According to BEEF-vdW, a (111) film of TiAl3 (about 11 Å thick, with Ir for the outermost Al) has a calculated E_g of 0.00 eV. At the DD-r²SCANH level, CaSc4Al6O16 in C2/m shows a calculated E_g of 7.62 eV. At the DD-r²SCANH with spin-orbit coupling level, CsScP2S6 in P312 shows a calculated E_g of 4.45 eV. According to HSE06+D3, BiNbO4 in Pnna has a calculated E_g of 4.32 eV. In the lab, it shows a band gap of 3.08 eV (powder, diffuse reflectance). According to r²SCANh, C6H2F4O2 in P21/c (external pressure of 0.5 GPa) has a calculated E_g of 4.08 eV. According to r²SCAN+rVV10, NbAu2Zn3 in P4/mmm has a calculated E_g of 0.00 eV. At the DFT-HSE06 level, BaGePdSi2 in I4mm shows a calculated E_g of 0.00 eV. According to DFT-r2SCAN, ordered PbS0.2Se0.8 in I4/m has a calculated E_g of 0.67 eV. At the DFT-r2SCAN level, LuS3Sr2 in P-3m1 shows a calculated E_g of 0.00 eV. At the DFT-HSE06 level, C3H3BrN2 in P21/c shows a calculated E_g of 5.22 eV. At the DFT-HSE06 level, AuPt3 in Pmmm shows a calculated E_g of 0.00 eV. According to DFT-HSE06, CoHfS3Tl in P21/m has a calculated E_g of 1.33 eV.